DFT results

melt-quenched amorphous B0.05C0.95 (3.021 g/cm3) was studied in r2SCAN+rVV10 (remark: a learned potential made the glass; this method failed its lab check; its conductivities tend to be low), where its Allen–Feldman κ at 100 K equals 0.459 W/(m·K), its Allen–Feldman κ at 150 K equals 0.917 W/(m·K), its Allen–Feldman κ at 200 K equals 1.40 W/(m·K), its Allen–Feldman κ at 250 K equals 1.85 W/(m·K), its Allen–Feldman κ at 400 K equals 2.84 W/(m·K) and its Allen–Feldman κ at 500 K equals 3.23 W/(m·K).

CaTlSeBr (R3m) was studied in rVV10, where its min. optical phonon freq. at Γ (imag. as negative) equals 52.37 cm^-1.

Ge2SiC (Pmm2) ((001)-plane biaxial strain: +1.5%) was studied in r2SCAN+D3(BJ)-ATM (remark: doubtful: the k-mesh, or the interpolation on it, may be too coarse), where its cell volume per atom equals 16 Å^3/atom.

Within DFT (r2SCAN), Y2PdSe (Cmcm) is found to have a second-order elastic constant C11 of 128 GPa, a second-order elastic constant C12 of 49.0 GPa, a second-order elastic constant C13 of 73.6 GPa, a second-order elastic constant C22 of 128 GPa, a second-order elastic constant C23 of 73.2 GPa and a second-order elastic constant C33 of 113 GPa.

NbPdPt (Imm2) was studied in DFT (r2SCAN), where its CIELAB lightness L* equals 78, its CIELAB red-green coordinate a* equals 0.00, its b* (CIELAB color) equals 1 and its CIELAB chroma equals 1.

WSn3Se8 (P3m1) was studied in hybrid DFT (HSE06) (remark: doubtful: it includes the strain energy of another functional's geometry), where its E_f equals -0.3 eV atom⁻¹.

Fm-3m MgO(100) on Pnma MoO3(100) was studied in r2SCAN+rVV10, where its interfacial work of separation equals 0.31 J/m^2, its minimum distance across the interface d_min equals 2.33 Å and its interface dipole equals -1.32 eV.

Within hybrid DFT (HSE06), a vacancy of In next to a vacancy of O in InGaZnO4 (P2/m) (an ordered alloy) (remark: shallow levels aren't counted) is found to have a most negative thermodynamically stable charge state of -1 e.

CsSrBiBr6 (P312) was studied in r2SCAN+rVV10, where its effective mass of electrons equals 1.00 m_e.

Ho2Zn17 (P6_3/mmc) was studied in DFT (r2SCAN), where its E_f equals -0.3 eV atom⁻¹.

Within DFT (r2SCAN), LiNi6Ga5O16 (C2) is found to have an E_f of -1.6 eV atom⁻¹.

SiGe3 (P-4m2) was studied in DFT (PBEsol), where its calculated lowest direct band-gap energy E_dir equals 0.570 eV.

C6H5Ag2BrO5S (P21/c) was studied in r2SCAN+rVV10, where its electron affinity of the monolayer equals 2.27 eV, its layer thickness between outermost atomic planes equals 9.28 Å, its repeat distance per layer in the bulk equals 9.34 Å and its nearest atom-pair distance across the interlayer gap equals 1.83 Å.

Within rSCAN, 2H-gallium phosphide is found to have a calculated lowest direct band-gap energy E_dir of 1.726 eV. As measured, GaP (P63mc) has a band gap of 2.19 eV (nanostructure, film, 10 K, photoluminescence excitation).

Within r2SCAN+U, NaCaNpBr6 (P-31c) is found to have a NN Ca–Br separation of 2.89 Å, a NN Np–Br separation of 2.92 Å and a NN Na–Br separation of 3.04 Å.

Within MACE-MPA-0 (machine-learned potential), Zn5S3TeSe (P1) is found to have a G_VRH of 27.99 GPa, an E_VRH of 72.51 GPa, a highest Γ-point phonon frequency of the simulation cell of 284.8 cm^-1, an excess enthalpy over a mechanical mixture of C2 Zn5S3Se2 and C2 Zn5S3Te2 of 6.509 meV atom⁻¹, a Poisson's ratio from the Hill-averaged bulk and shear moduli of 0.295 and a longitudinal wave velocity of the polycrystalline aggregate of 4.559 km/s.

RhInSn3 (C2/m) was studied in DFT (r2SCAN), where its cell volume per atom equals 24 Å^3/atom.

MnRhNiAl (F-43m) was studied in PET-OMat-S (machine-learned potential), where its G_VRH equals 60.07 GPa, its E_VRH equals 161.6 GPa, its single-crystal elastic constant C11 equals 203.6 GPa, its single-crystal elastic constant C12 equals 158.9 GPa, its single-crystal elastic constant C44 equals 113.4 GPa and its Poisson's ratio from the Hill-averaged bulk and shear moduli equals 0.345.

Within DFT (r2SCAN), VNi2Pt2 (C2/m) is found to have a net magnetization of 0.2 Bohr magnetons per atom.

Fe4Pd4Pt (I4/mmm) was studied in DFT (r2SCAN), where its volume-normalised absorption cross-section of a small spherical particle in water over 400–700 nm equals 13 μm²/μm³ and its volume-normalised absorption cross-section of a small spherical particle in water over 700–1350 nm equals 4.5 μm²/μm³.

Within DFT (r2SCAN), Ta3Nb8 (C2/m) (remark: metallic, and in good metals electrons carry most of the heat) is found to have a Pugh's ratio B/G of 4.89, a compressional wave velocity of 4.64 km/s, a shear sound velocity of 1.86 km/s, a mean acoustic wave velocity of 2.11 km/s, a Debye characteristic temperature of 239 K and a minimal lattice thermal conductivity (k_min) of 0.68 W/(m·K).

The (100) facet of Al5PSb4 (I-4) (19.0 Å thick layer) was studied in hybrid DFT (HSE06), where its surface ionisation energy equals 5.0 eV.

Within BEEF-vdW, Si2CSn (Fmm2) ((010)-plane biaxial strain: +1.5%) is found to have a ΔE vs. the undeformed cell of 5.076 meV atom⁻¹ and a mean in-plane normal stress in the tension-positive convention of 2.825 GPa.

Mg2Ni3In (P6_3/mmc) was studied in DFT (r2SCAN), where its bandwidth of hyperbolic dispersion equals 0.00 eV and its ⟨ε2^inter⟩ (800–2500 nm) equals 42.